Simulation summary

DFT-LDA predicts that the lithium zinc indium sulfide Li2ZnIn2S5 (space group P-1) has a V/N of 17.1 Å³/atom.
DFT (r2SCAN) predicts that the tantalum vanadium tungsten nitride Ta2VWN6 (space group Pmm2) has a crystallographic density D_x of 11.65 g/cm³, a signed distance to the hull of all other phases (positive above) of 193 meV/atom, a cohesive energy of 6.63 eV/atom and a density of states at the Fermi level of 0.15 per eV per atom.
a learned potential, quasi-harmonic to first order, on a structure that the potential relaxed and DFT didn't predicts that SrNi12B6 (space group R-3m) has a direction-averaged linear CTE at 300 K (MLIP) of 9.3 ppm/°C, an average coefficient of linear thermal expansion between 300 and 1000 K from a machine-learned interatomic potential of 10.6 ppm/°C, a thermodynamic Grüneisen parameter at 300 K computed with a machine-learned interatomic potential of 1.48, a (∂P/∂T)_V at 300 K from a machine-learned interatomic potential of 4.94 MPa/K, a linear thermal expansion coefficient along the a axis at 300 K from a machine-learning potential of 9.8 ppm/°C and a linear thermal expansion coefficient along the b axis at 300 K from a machine-learned potential of 9.8 ppm/°C.
Tersoff (force field) predicts that orthorhombic tridymite (SiO2) (space group C2221) (-1% uniaxial strain along [010]) has a strain energy per atom of 0.434 meV/atom and a uniaxial stress (+ tensile, − compressive) of -0.840 GPa.
optB86b-vdW predicts that Tl5BiO4 (space group P2/m) has a magnetic moment per atom of 0.00 μB per atom.
DFT (PBEsol) gives AlB2-type TiB2 (space group P6/mmm) a bulk modulus of 266 GPa. When it is measured, the bulk modulus is 251 GPa (298 K, adiabatic).
r2SCAN+U+rVV10 gives the vanadium oxide V2O5 (space group P4/n) a magnetic moment per atom of 0.00 μB per atom.
PySCF (B3LYP, small basis) gives trimethyl(methylamino)germane at 150 °C a reaction energy on the oxide surface of -0.57 eV, a decimal logarithm of the selectivity in favour of oxide of 11.7, a log10 of the exposure required to coat the hole, in Pa·s of 7.54 and a log₁₀ of the slower surface's fractional coverage θ_slow of -11.2.
DFT (r2SCAN) predicts that the vanadium rhenium boride V3ReB4 (space group Pmm2) has a crystallographic density D_x of 8.64 g/cm³, a cohesive energy of 6.57 eV/atom and a density of states at the Fermi level of 0.42 per eV per atom.
a learned potential, which relaxed it where DFT didn't gives La2AlB2N3 (space group P2/m) a volume V from ML-potential-only geometry optimization of 13.91 Å³/atom, a formation energy (MLIP relaxation, no DFT) of -1.094 eV/atom and an energy above the convex hull after relaxation with a machine-learned potential alone of 227 meV/atom.
r2SCAN+rVV10 gives In2SeS2 (space group I41md) a heat of formation of -0.67 eV/atom.
DFT (r2SCAN) gives RbNa2BN2 (space group Immm) an ε_inf of 3.31, a lowest optical phonon frequency ω_opt(Γ) of 106 cm^-1, a maximum phonon frequency ω_max at Γ (with NAC) of 1748 cm^-1 and a mean polar phonon frequency of 137 cm^-1.
r2SCAN+rVV10 predicts that Li5B2 (space group R-3m) has a V/N of 15.3 Å³/atom.
DFT (r2SCAN) gives Li2Mn2Hg13O3 (space group P2/m) a maximum atomic magnetic moment μ_max of 3.97 μB, a magnetization of 0.00 T, a Fermi-level spin polarization magnitude of 0.0 % and a FM stabilisation energy against the most favourable competing order of -48 meV per magnetic atom.
DFT (PBEsol) predicts that the titanium tungsten aluminum carbide TiWAlC (space group P-6m2) has a DOS near E_F (about ±0.2 eV) of 0.529 states/eV per atom, a Hill shear modulus of 127.2 GPa, a Young's modulus E in the Hill approximation of 311.2 GPa, a single-crystal elastic constant C11 of 353.6 GPa, a single-crystal elastic constant C12 of 93.04 GPa and a single-crystal elastic constant C13 of 118.1 GPa.
DFT (PBE) gives the Nb-Ru-Cu compound Nb2RuCu (space group I4/mmm) a V/N of 15.5 Å³/atom.
r2SCAN+rVV10 predicts that Ba2Cd3Al (space group Cm) has a heat of formation of -0.34 eV/atom.
DFT (PBEsol) gives the Ti-Al compound Ti3Al (space group P63/mmc) (P = 4.5 GPa) a lowest zone-centre optic mode frequency (negative when imaginary) of 144.5 cm^-1.
DFT (PBEsol) predicts that the tantalum zirconium carbide TaZrC2 (space group P-6m2) has a V/N of 12.2 Å³/atom.
DFT (PBEsol) predicts that CdZnSe2 (space group P-4m2) (-3% uniaxial strain along [001], other dimensions held) (remark: doubtful) has a uniaxial stress (+ tensile, − compressive) of -2.232 GPa.
phonons alone in PBEsol, at 300 K gives BaCoRuSb2 (space group I-4m2) an electron mean free path λ (300 K) of 4.8 nm.
PBE+D3(BJ) gives VSSe (space group P3m1) (remark: doubtful) a magnetic moment per atom of 0.14 μB per atom.
DFT (r2SCAN) predicts that Cs2ThF6 (space group P-3) has a crystallographic density D_x of 5.22 g/cm³, a signed distance to the hull of all other phases (positive above) of 76 meV/atom and a cohesive energy of 5.19 eV/atom.
DFT (r2SCAN) predicts that NaCrOF2 (space group C2/c) has a maximum atomic magnetic moment μ_max of 2.26 μB, a magnetization of 0.00 T and a FM stabilisation energy against the most favourable competing order of -110 meV per magnetic atom.
DFT (r2SCAN) predicts that the titanium technetium silicide TiTcSi4 (space group P4/mmm) has a phonon contribution to the resistivity at T = 300 K along the best-conducting axis of 17.51 uOhm cm, a ratio of the resistivity along the least conductive direction to that along the most conductive of 4.35, a Ziman resistivity ρ_e-ph at T = 77 K (r²SCAN) of 1.67 uOhm cm, a r2SCAN phonon-limited TCR at 300 K of 0.426 % per K, a r2SCAN Drude scattering time τ at 300 K of 14.2 fs and a plasma energy ħω_p (r2SCAN) of 3.82 eV.
r2SCAN+U predicts that FeClF (space group P42/mmc) has a crystallographic density D_x of 3.58 g/cm³.
DFT (PBE) gives the Gd-Rh compound GdRh5 (space group P6/mmm) a V/N of 17.1 Å³/atom. Experimentally, it has a volume of 16.60 Å³/atom (diffraction).
DFT (r2SCAN) predicts that Nb3Al2C (space group P4132) has a V/N of 14.9 Å³/atom.
DFT (PBE) gives the Ni-Ag compound NiAg3 (space group P-6m2) (remark: doubtful) a magnetic moment per atom of 0.01 μB per atom.
DFT (r2SCAN) predicts that the Pd-Pt compound PdPt3 (space group P63/mmc) has a heat of formation of 0.03 eV/atom.
DFT (PBEsol) gives the (100) facet of niobium arsenide NbAs2 (space group C2/m) (4.1 Å thick) a WF of 5.09 eV.
DFT (r2SCAN) predicts that the potassium nickel iron fluoride KNiFeF6 (space group P42/mmc) has a heat of formation of -2.62 eV/atom.